DFT results

formula, symmetry, case, functional, remark, calculated band-gap energy [eV], experiment
FeNi2W, P4/mmm, -, HSE06 hybrid DFT, -, 0.00, -
Pt3O4, #223, "(1 1 1)-oriented surface, thickness t = 4.8 Å", DFT-LDA, -, 0.00, -
NiSO4, #63, -, PBE0, -, 5.79, -
Rb2Np2S5, Cmce, -, HSE06 hybrid DFT, -, 0.66, -
MgRu2Ge2, I4/mmm, "(100) surface, 8.4 Å film", MS-B86bl, -, 0.00, -
Zr3P4, I-43d, -, HISS, -, 0.00, -
V2(PO4)3, #14, -, HSE06 hybrid DFT, -, 1.99, -
Na3F2Cl, #164, -, HSE06 hybrid DFT, -, 5.36, -
SrMg9Cu3, #12, -, r2SCAN meta-GGA, -, 0.00, -
InGaAl2P4, #38, +1% biaxial (001) strain at constant perpendicular cell length, HSEsol, -, 2.07, -
Co2NiPt6, #69, -, HSE06 hybrid DFT, -, 0.00, -
Mo2Sb2O11, #2, -, HSE06 hybrid DFT, -, 2.62, -
PbxSc1−xSe (x = 0.733), #225, random substitutional alloy, HSE06 hybrid DFT, "The cell didn't keep the structure that is given, since its atoms moved up to 1.1 Å from their sites and it was strained by 9%, so its values are those of a distorted form", 0.75, -
CsPbCl3, #221, at the lattice parameters of CsPbBr3, PBEsol+D3, -, 2.17, -
Pt2Ni2Ru3Rh, #107, -, HSE06 hybrid DFT, -, 0.00, -
CsScSnF6, #143, -, HSE06 hybrid DFT, -, 5.97, -
La4SiTe2Se, #10, -, HSE06 hybrid DFT, -, 0.00, -
KGeF2Cl, #11, -, HSE06 hybrid DFT, -, 4.73, -
RhSn2, #140, -, vdW-DF-cx, -, 0.00, "band gap = 0 eV (C16, a metal, no gap)"
Au12Zn5Al2, #12, -, r2SCAN meta-GGA, -, 0.00, -
CuHgInS3, P1, -, SOGGA11, doubtful: so small a gap may close between the k-points, 0.04, -
Zn20O19, #6, -, r2SCAN meta-GGA, -, 1.64, -
Sc5PS4, #71, -, HISS, -, 0.00, -
CaMg2Pd2Ge2, #166, -, r2SCAN meta-GGA, -, 0.00, -
Hf6VSb2, P-62m, -, BEEF-vdW, -, 0.00, -
Hg4ZnS5, #119, +0.5% strain applied along the [100] axis, HSE06 hybrid DFT, -, 0.75, -
KN5, #62, -, HSE06 hybrid DFT, -, 7.50, -
InGa3N4, #115, -, HSE06 hybrid DFT, -, 2.03, "InGa3N4 (alloy, P63mc): band gap = 2.55 eV (film, 105 nm, 295 K, optical transmission)"
NaCuPdF6, #102, -, HSE06 hybrid DFT, -, 0.00, -
V3Mo, #225, "(1 1 0)-oriented surface, thickness t = 6.4 Å", DFT (PBEsol), -, 0.00, -
KHgMn2Cl8, #2, -, r2SCAN+U+rVV10, -, 0.00, -
Y7ScO12, #6, -, mBEEF, -, 3.45, -